Crystal & Symmetry & Case & Method & Remark & Result & expt. \\
\hline
barium lanthanum oxide BaLa$_{2}$O$_{4}$ & #227 & - & HSE & - & 300 K lattice thermal conductivity (LTC) along a from the Peierls–Boltzmann equation using HSE06 7.00 W/(m·K); κ$_{lat}$ along the b axis at room temperature from the phonon Boltzmann equation in HSE06 7.00 W/(m·K); BTE-predicted c-direction phonon thermal conductivity κ$_{ph}$ at room temperature in HSE06 7.00 W/(m·K); mean free path above which phonons carry half of the heat at room temperature (Boltzmann transport, HSE06) 96.8 nm; κ$_{L}$,avg (300 K, isotopically pure, BTE, HSE06) 7.02 W/(m·K); relative contribution of four-phonon processes to the scattering of heat-carrying modes at room temperature, from the Boltzmann transport equation with HSE06 4.3 % & - \\
lanthanum copper magnesium sulfide LaCuMgS$_{3}$ & #11 & (100) slab, S-terminated, with Mg beneath, from the bulk band edges & r²SCAN & - & surface electron affinity 4.4 eV & - \\
indium aluminum antimonide In$_{3}$AlSb$_{4}$ & #121 & (101) slab, In-terminated, with Sb beneath, from the bulk band edges & HSE & - & surface ionization energy 5.0 eV & - \\
AlSb & F-43m & - & r2SCAN+rVV10 & - & volume 29 Å^3/atom & volume 28.86 Å³/atom (diffraction) \\
magnesium cadmium sulfide MgCdS$_{2}$ & #122 & at T = 300 K & r²SCAN & - & phonon frequency below which 50% of the heat is carried 33 cm-1; phonon frequency below which 90% of the heat is carried 79 cm-1 & - \\
intermetallic Mg$_{2}$Ag$_{2}$Al & #15 & - & r²SCAN & - & resistivity × MFP, worst axis 15.6 ×10⁻¹⁶ Ω m² & - \\
cesium barium magnesium fluoride CsBaMg$_{2}$F$_{7}$ & #123 & - & r²SCAN & - & formation energy per atom -3.8 eV per atom & - \\
Rb6SeI2Br2 & C2/m & - & r2SCAN+rVV10 & - & E$_{hull}$ 59 meV per atom; E$_{coh}$ per atom 2.86 eV per atom; volumetric mass density 3.11 g cm⁻³; energy of formation including the spin-orbit interaction -1.623 eV per atom & - \\
chromium palladium silicide CrPd$_{2}$Si$_{3}$ & #26 & - & r²SCAN & - & formation energy per atom -0.4 eV per atom & - \\
aluminum germanide Al$_{6}$Ge$_{5}$ & #167 & point defect $\mathrm{B_{Ge}}$, 18e site (0.35, 0, 0.25) & HSE & - & acceptor ionization energy (0/-) 0.00 eV; (0/-) acceptor level below the conduction band 0.83 eV & - \\
Th$_{3}$Sb$_{4}$(110) (I$\bar{4}$3d)/GaP(110) (F$\bar{4}$3m) heterointerface & - & - & r2SCAN+rVV10 with HSE06 band edges & - & ΔE$_{v}$ (film relative to the substrate) 0.68 eV; ΔE$_{c}$ (film relative to the substrate) -1.40 eV & - \\
barium strontium oxide BaSr$_{2}$O$_{3}$ & #164 & - & r²SCAN & - & shear elastic modulus 50.1 GPa; tensile modulus 126 GPa; Poisson's coefficient ν 0.26; volumetric mass density 5.40 g cm⁻³; bulk modulus −V(∂P/∂V) 86.4 GPa; universal anisotropy index (5G_V/G$_{R}$ + K$_{V}$/K$_{R}$ − 6) 0.04 & - \\
PtPd2 & Cmcm & - & GGA-PBEsol & without LO-TO splitting & highest Γ-point phonon frequency 223 cm-1 & - \\
calcium magnesium palladium silicide Ca$_{2}$MgPd$_{4}$Si$_{3}$ & #115 & - & r²SCAN & - & Im ε$_{inter}$ at ħω = 3 eV 6.0; Im ε$_{inter}$ at ħω = 5 eV 5.2 & - \\
C14H18CdO12S2 & P-1 & - & r2SCAN+rVV10 & - & average electron effective mass 2.70 m₀ & - \\
La2CuPtO6 & P21/m & - & r²SCAN & - & B$_{0}$ 159 GPa & - \\
intermetallic YMg$_{4}$Au & #189 & - & r²SCAN & - & average net Bader charge per Y atom 1.38 e; average net Bader charge per Mg atom 0.63 e; average net Bader charge per Au atom -3.66 e & - \\
Hg$_{2}$SnS$_{2}$Br$_{2}$ & #14 & - & r2SCAN+rVV10 & - & B$_{0}$ 24 GPa & - \\
C$_{14}$H$_{11}$F$_{6}$N$_{2}$OP & #2 & - & r2SCAN+rVV10 & - & average electron effective mass 2.10 m₀ & - \\
LuBiO2 & R-3m & at 300 K & r²SCAN & - & phonon frequency below which 50% of the heat is carried 67 cm-1; phonon frequency below which 90% of the heat is carried 263 cm-1 & - \\
amorphous Sc$_{0.4}$O$_{0.6}$ & - & holes trapped by the film itself, averaged over sites & HSE & this method missed its lab check; a learned potential made the glass & ε$_{vert}$(+1→0) − E$_{VBM}$ 2.68 eV; vertical trap depth below the conduction band edge for q = +1 → 0 2.81 eV & - \\
RuSb$_{2}$O$_{6}$ & #136 & - & r²SCAN & - & magnetization 0.022 T; P(E$_{F}$) -86 % & - \\
cesium lithium nickel chloride Cs$_{2}$LiNiCl$_{6}$ & #164 & - & r²SCAN & - & Curie temp. 86 K; mean-field critical temperature 169 K; θ$_{CW}$ 169 K; spin wave (SW) bandwidth W$_{SW}$ 131 meV & - \\
scandium iron cobalt boride Sc$_{2}$FeCo$_{5}$B$_{2}$ & #127 & - & r²SCAN & - & shear elastic modulus 124 GPa; tensile modulus 306 GPa & - \\